YAG (yttrium aluminum garnet), substitutional Cr impurity at the Y site (Cr(Y)) by DFT-HSE06 (remark: further charges may be stable) => FWHM at room temperature of the luminescence from hole capture by a centre of charge -1 0.78 eV
hexagonal LaGa₂(101̄0) surface (P6/mmm), half a layer of La termination above Ga by DFT-r2SCAN => Δz of surface La (positive away from the slab center) -0.13 angstrom
monoclinic Cs₂Cd₂SSe₂ (C2/m), under biaxial strain of -1% in the (100) plane by DFT-PBEsol (remark: without LO-TO splitting) => highest phonon wavenumber at q = 0 (without LO–TO splitting) 336 cm-1
CrTaO5 (Pnma) by r²SCAN+U => average Bader volume of Cr 7.9 Å³, average Bader volume of Ta 9.2 Å³, average Bader volume of O 17.0 Å³
triclinic C₁₀H₈N₆O₇ (P1̄) by r²SCAN+SOC => VB spin splitting 0.00 meV, k-linear spin-splitting coefficient of the valence band 0.00 eV Å, conduction-band spin splitting 0.00 meV, spin-splitting parameter α of the conduction band 0.00 eV Å
monoclinic AuRh(SO₄)₂ (C2/m) by DFT-HSE06 => calculated band gap E_g 2.56 eV
tetragonal MnCo₅Al₄ (P4/mmm) by DFT-r2SCAN => heat of formation -0.45 eV atom⁻¹
ZrS2 (P63mc) by r²SCAN+rVV10 => first-neighbor distance r(Zr–S) 2.57 angstrom
monoclinic Mn₂PdS₄ (C2/m) by DFT-r2SCAN => first-neighbor distance r(Mn–S) 2.40 angstrom, first-neighbor distance r(Pd–S) 2.42 angstrom
triclinic CePuVN₄ (P1̄) by DFT-HSE06 => calculated band gap E_g 0.00 eV
Li3LuP2 (P-3m1) by DFT-r2SCAN => E_above_hull 7 meV/atom, cohesive energy of the solid 3.76 eV atom⁻¹, theoretical density 4.62 g/cm^3
trigonal Na₂OsF₆ (P3̄1m) by DFT-r2SCAN => electron effective mass for density of states calculations 30 m_e, electron effective density of states (Nc) at room temperature 4.2e+21 cm^-3, energy difference from the first conduction band to the next with the same spin 0.00 eV, hole density-of-states effective mass 27 m_e, effective density of states in the valence band at room temperature 3.4e+21 cm^-3, splitting between the top valence band and the next same-spin band 0.60 eV
betaII-lithium orthovanadate by DFT-HSE06 => calculated band gap E_g 5.87 eV; vs experiment: optical gap 3.87 eV (single crystal, UV-visible transmission edge)
LiPa2Pt3 (C2/m) by DFT-r2SCAN => ε_2^inter(0.5 eV) 61, ε_2^inter(0.75 eV) 43, ε_2^inter(1 eV) 38, ε_2^inter(1.25 eV) 30, ε_2^inter(1.5 eV) 24, ε_2^inter(2 eV) 20
triclinic CuIrF₆ (P1̄) by PBEsol+U => wavenumber of the most intense infrared band 556 cm-1, IR intensity of the most intense mode 588 km/mol, combined IR intensity of all vibrational modes 2090 km/mol, maximum polar LO phonon wavenumber 642 cm-1
ordered inverse spinel zinc orthostannate(100) surface (P4₁22), half a layer of Zn₂O₄ termination above ZnSn, from the bulk band edges by DFT-HSE06 => VBM depth below vacuum 7.14 eV; vs experiment: Zn2SnO4 (Fd-3m): surface ionisation energy 7.94 eV
WRuCo2 (P4/mmm) by DFT-HSE06 => lowest zone-center optical phonon frequency (negative if imaginary) 132.0 cm-1
BaMg2O3 (Cmc21) by DFT-r2SCAN => theoretical density 4.29 g/cm^3, cohesive energy of the solid 5.14 eV atom⁻¹
rhombohedral La₇BBr₁₂ (R3̄) by r²SCAN+rVV10 => first-neighbor distance r(La–B) 2.73 angstrom, first-neighbor distance r(La–Br) 3.02 angstrom
triclinic KMnP₂Se₇ (P1) by r²SCAN+rVV10 => V/N 26.6 Å3/atom
tetragonal HfTiRh₂As₂ (P4̄m2) by SOGGA11 => maximum zone-centre vibrational frequency of the computational cell 268.3 cm-1, energy of mixing ΔE_mix (reference states: TiRhAs and HfRhAs, both in space group F4̄3m) 8.321 meV/atom
orthorhombic zirconium tungstate phosphate, substitutional F impurity at the O site (F(O)), Wyckoff position 8d at (0.03, 0.17, 0.42), chemical potential limit that minimizes the defect formation energy by r²SCAN with HSE06 band edges (remark: further charges may be stable) => ΔH_f (E_F = E_VBM + E_g/2) 0.48 eV
MnPd2In (Fm-3m), +1.5% biaxial strain in the (001) plane by WC => magnetic moment 1.06 μB/atom
triclinic Bi₃TaO₇ (P1̄), substitutional Mn impurity at the Ta site (Mn(Ta)), 1b (0, 0, 0.5) by r²SCAN with HSE06 band edges (remark: further charges may be stable) => no-phonon line energy for hole trapping by the defect in charge state -2 1.95 eV, Franck–Condon shift for hole capture at charge -2 1.02 eV, ⟨ħω⟩ (h⁺ capture, initial q = -2) 60 meV, S (Huang–Rhys, lower bound) for h⁺ capture at q = -2 16.8, classical hole capture barrier (q = -2) 0.21 eV, emission peak energy for radiative hole capture in charge state -2 0.93 eV